r2SCAN run on rutile SnO₂ finished: lowest q = 0 optical phonon frequency ν_opt (minus sign if imaginary) = 118.3 cm-1, coefficient of linear expansion at 300 K averaged over the three principal axes = 3.191 ppm/K, CTE perpendicular to c at 300 K = 2.837 ppm/K, αc at 300 K = 3.899 ppm/K, Grüneisen coefficient at a temperature of 300 K = 0.774, heat capacity Cp at 300 K = 55.35 J/(mol K); vs measured: linear thermal expansion coefficient 4 10⁻⁶/K (298 to 623 K), linear thermal expansion coefficient 4 10⁻⁶/K (rutile, in the basal plane), linear thermal expansion coefficient 3.7 10⁻⁶/K (along c, 295 K), Grüneisen parameter 0.88, heat capacity 52.6 J/(mol K) (tetragonal, 298 K)
PBEsol run on PdSi [P2₁3, #198] finished: lowest q = 0 optical phonon frequency ν_opt (minus sign if imaginary) = 68.82 cm-1, coefficient of linear expansion at 300 K averaged over the three principal axes = 13.60 ppm/K, Grüneisen coefficient at a temperature of 300 K = 2.538, heat capacity Cp at 300 K = 48.58 J/(mol K), S at 298.15 K = 68.48 J/(mol K); vs measured: PdSi (Pnma): linear thermal expansion coefficient 16 10⁻⁶/K
r²SCAN+rVV10 run on La2PbSb [Cmcm] finished: energy above hull (E_hull) = 3 meV per atom, cohesive energy of the solid = 4.74 eV per atom, DOS(EF) = 0.52 per eV per atom, bare Sommerfeld coefficient = 4.96 mJ/(mol K²), crystal density = 7.38 g/cm³, formation energy E_f calculated with spin–orbit coupling (SOC) = -1.175 eV per atom
r2SCAN run on YbAu2In [Fm-3m] finished: energy above hull (E_hull) = 8 meV per atom, cohesive energy of the solid = 3.53 eV per atom, DOS(EF) = 0.69 per eV per atom, bare Sommerfeld coefficient = 6.48 mJ/(mol K²), crystal density = 13.52 g/cm³, formation energy E_f calculated with spin–orbit coupling (SOC) = -0.727 eV per atom
PBEsol+DMFT run on HfZrTi2N4 [R-3m], (11-20) surface, 4.7 Å film finished: electronic specific heat coefficient Cel/T = 13.656 mJ/(mol K²)
r²SCAN, harmonic run on CuTi3S6 [R-3], element: Cu finished: ratio of the frequencies just above and just below the lowest phonon gap in r2SCAN (1 for a gapless spectrum) = 1, r2SCAN zero-point vibrational energy = 41.8 meV per atom, harmonic vibrational entropy at 298 K from r2SCAN = 271 J/(mol K), average vibrational frequency of Cu (r2SCAN) = 85 cm-1, ⟨F⟩_Cu (r²SCAN) = 31 N/m, single-axis r.m.s. atomic displacement √⟨u²⟩ of Cu at T = 0 K (r2SCAN meta-GGA) = 0.0581 Å
r²SCAN+rVV10 run on AcHICl [R3m, #160] finished: vibrational entropy at 50 K = 24.4 J/(mol K), vibrational entropy at 100 K = 58.8 J/(mol K), vibrational entropy at 200 K = 104.8 J/(mol K), vibrational entropy at 298 K = 135.2 J/(mol K), vibrational entropy at 600 K = 194.8 J/(mol K), vibrational entropy at 1000 K = 243.2 J/(mol K)
r2SCAN run on Ag3SeS [C2/m] finished: energy above hull (E_hull) = 90 meV per atom, cohesive energy of the solid = 2.85 eV per atom, DOS(EF) = 0.33 per eV per atom, bare Sommerfeld coefficient = 3.95 mJ/(mol K²), crystal density = 6.63 g/cm³